Computed values

r²SCAN+U gives Cs2NpBr6 (space group Fm-3m) a net magnetization of 0.00 Bohr magnetons per atom. r²SCAN+rVV10 gives a hexagonal TaSi2 (0001)/monoclinic Y2SiO5 (11-1) junction a shortest interatomic distance across the interface of 1.91 Å and an interface dipole potential of 1.95 eV. r²SCAN+rVV10 gives Lu(OH)2Cl (space group P21/m) a square root of the per-axis mean-square displacement (MSD) of Lu at 0 K of 0.031 Å, a square root of the per-axis mean-square displacement (MSD) of O at 0 K of 0.056 Å, a square root of the per-axis mean-square displacement (MSD) of H at 0 K of 0.137 Å and a square root of the per-axis mean-square displacement (MSD) of Cl at 0 K of 0.055 Å. r²SCAN+rVV10 gives a neutral O vacancy in C17H15CdNO6 (space group C2/c) (site 8f at 0.03 0.35 0.58, O-rich) a formation enthalpy of 1.80 eV. r²SCAN+SOC gives valence-band holes in hexagonal barium zirconium selenide (space group P6_3/mmc) (remark: The undoped crystal's own electrons and holes change the coefficient by 10 μV/K or more up to 10¹⁹ per cm³ at 300 K, up to 10²⁰ at 600 K and up to 10²⁰ at 900 K, and the second set's often at heavier doping and lower temperature too. Those values hang on the gap, and on giving electrons and holes the same relaxation time. r2SCAN can close a real gap. HSE06 gives these bands a gap of 0.02 eV) a peak τ-scaled power factor σS²/τ at 300 K under the constraint abs(S) ≥ 100 μV K⁻¹ of 9.6 ×10¹⁰ W/(m K² s). DFT-r2SCAN gives Zr2Co2Si (space group Cmmm) a N(EF) of 0.75 per eV per atom. DFT-HSE06 predicts that Cu2CdCl4 (space group I-42m) has a cell volume per atom of 24.8 Å3/atom. r²SCAN+rVV10 shifted to the HSE06 gap predicts that C6H12N2O4Pd (space group P-1) has an optical absorption edge at 1 μm⁻¹ (direct transitions only) of 5.18 eV, a calculated onset–gap separation (E_onset − E_gap) of 0.32 eV, an optical absorption edge at 10 μm⁻¹ (direct transitions only) of 5.53 eV, an optical absorption coefficient for vertical transitions at a wavelength of 589 nm of 0.00 per μm and a η_max of an ideal 0.5 μm thick solar cell (direct transitions only) of 0.0 %. r²SCAN+rVV10 predicts that CuMg2GeSe4 (space group I-42m) has a L* (CIELAB colour) of 55, an a* of -1, a b* coordinate in CIELAB colour space of 6 and a C* (CIELAB color) of 6. DFT-PBEsol gives dhcp gold a lowest zone-centre optic mode frequency (negative when imaginary) of 30.50 1/cm. r²SCAN+rVV10 gives an orthorhombic Ca3SiO (110)/zircon-type HfSiO4 (100) junction an ideal work of separation (W_sep) of 1.23 J/m2, a shortest interatomic distance across the interface of 2.32 Å and an interface dipole potential of -1.02 eV. DFT-r2SCAN gives Ca2Mg3Pt2In (space group Cm) a per-atom electron population of the occupied Pt(5d) states of 9.4, a Pt 5d-band center vs. EF (occupied states) of -3.21 eV, a per-atom electron population of the occupied In(5s) states of 1.6, an In 5s-band center vs. EF (occupied states) of -5.59 eV, a per-atom electron population of the occupied In(5p) states of 2.9 and an In 5p-band center vs. EF (occupied states) of -2.41 eV. DFT-r2SCAN predicts that HfNb2Mo (space group Immm) has a cell volume per atom of 18.2 Å3/atom. r²SCAN+rVV10 with HSE06 band edges gives Sr3Si2As4 (space group C2/c) a p-type pinning energy E_pin(p) − E_VBM of -0.31 eV and an n-type doping limit below the CBM of -0.58 eV. DFT-r2SCAN gives CsGaO2 (space group Pbca) an average Bader volume per Cs atom of 30.2 Å³, an average Bader volume per Ga atom of 8.6 Å³ and an average Bader volume per O atom of 16.1 Å³. r²SCAN+rVV10 with HSE06 band edges gives P6/mmm BaAg5(11-21) on P63mc GaN(11-20) (remark: this method failed a lab check: a barrier's change between two metals on one substrate) an n-type Schottky barrier height of 1.17 eV and a p-type Schottky barrier height of 2.03 eV. In the lab, C2N2 (Pbca) shows a refractive index of 1.462 (film, at 670 nm, 100 K, two-laser interferometry). G0W0+BSE gives oxalonitrile (space group Pbca) ((001) biaxial strain, ε = +1%) a binding energy Eb of the lowest-energy direct exciton of 4.048 eV, an excitation energy of the lowest-lying bright excitonic state of 6.490 eV and a n(589 nm) with excitonic effects of 1.521. DFT-PBEsol gives GeSi4C4Sn (space group I-4) an elastic constant C33 of 281.4 GPa, an elastic constant C44 of 157.9 GPa, a VRH Poisson's ratio of 0.200, a Vickers hardness HV from an empirical formula of 18.44 GPa, a vL (polycrystal) of 8.530 km/s and a transverse acoustic velocity vT in polycrystalline form of 5.226 km/s. r²SCAN+U+rVV10 predicts that In2MoO6 (space group P321) has a ΔEf of -1.90 eV atom⁻¹. r²SCAN+rVV10 predicts that Ta3TeIBr6 (space group P3m1) has an exfoliation energy per unit area of 15.2 meV/Å², an E_exf of 63 meV/atom, a vacuum potential jump across the isolated layer of 0.72 eV, a vertical distance between the top and bottom atoms of a layer of 3.84 Å and a strain ε of the layer when freed from the bulk of 0.0 %. DFT-r2SCAN gives Ti2W (space group P-3m1) a size of the spin moment per titanium atom with spin-orbit interaction included of 0.44 μ_B. r²SCAN+rVV10 predicts that a CsCl-type PrCd (110)/hexagonal K3Sb (10-10) junction (remark: this method failed a lab check: work of separation) has an ideal work of separation (W_sep) of 0.648 J/m2. DFT-r2SCAN gives Ca2VO4Cl (space group Pbcm) (at 600 K) a wavenumber below which modes carry 50% of the heat in a polycrystal with 100 nm grains of 79 1/cm and a wavenumber below which modes carry 90% of the heat in a polycrystal with 100 nm grains of 423 1/cm. DFT-r2SCAN predicts that YPt9Sn2 (space group P4/mmm) has a ρλ along the worst axis of 24.3 ×10⁻¹⁶ Ω m². PET-OMat-S (machine-learned potential) predicts that V6Mo3MnCr2 (space group Cmmm) (uniaxial strain ε = +1.2% along [010]) has a strain energy Es of 0.674 meV/atom and a tension-positive uniaxial stress of 1.365 GPa. In the lab, AuIn (phase not stated) shows a formation enthalpy of -10.8 kcal/mol (298.15 K). SevenNet-0 (machine-learned potential) predicts that AuIn (space group P6_3/mmc) has a ΔEf of -0.25 eV atom⁻¹. r²SCAN with HSE06 band edges gives Ir on V's site in IrV3O9 (space group C2/c) (site 4e at 0 0.47 0.25) (remark: further charges may be stable) an acceptor ionization energy (0/-) of 1.18 eV, a (0/-) charge transition level below the CBM of 0.49 eV, a (-/2-) charge transition level above the VBM of 1.62 eV and a (-/2-) charge transition level below the CBM of 0.05 eV. When ZnGeP2 (I-42d) is measured, the static permittivity is 11.48 (chalcopyrite). DFT-r2SCAN predicts that chalcopyrite-type zinc germanium diphosphide has a static relative permittivity of 12.2. DFT-r2SCAN predicts that SrPdAg (space group Cmcm) has a minimum Pd–Ag interatomic distance of 2.82 Å and a minimum Sr–Pd interatomic distance of 3.00 Å. r²SCAN+rVV10 with HSE06 band edges predicts that a vacancy on the silicon sublattice in Mg2SnSiAs4 (space group I-4) (under the most favorable growth conditions for the defect) has a defect formation energy with EF halfway between the VBM and CBM of 1.88 eV. r²SCAN+rVV10 gives P21/c MoO2(010) on F-43m InSb(100) (remark: this method failed a lab check: work of separation) an ideal work of separation (W_sep) of 0.561 J/m2. DFT-r2SCAN gives Pt2GaCrO8 (space group Cmmm) an absorption cross section per unit volume of a small sphere in water from 400 to 700 nm of 6.5 μm²/μm³ and an absorption cross section per unit volume of a small sphere in water from 700 to 1350 nm of 8.4 μm²/μm³.